Simulation summary

Co2TiGa in Fm-3m was studied in HSE, where its formation energy per atom equals -0.54 eV per atom. Experiment gives Co2TiGa (Fm-3m) a formation enthalpy of -217 kJ/mol (at 298 K, by direct synthesis calorimetry). Within HSE06+D3, Zn4TeS3 in Pmm2 is found to have a formation energy per atom of -0.82 eV per atom.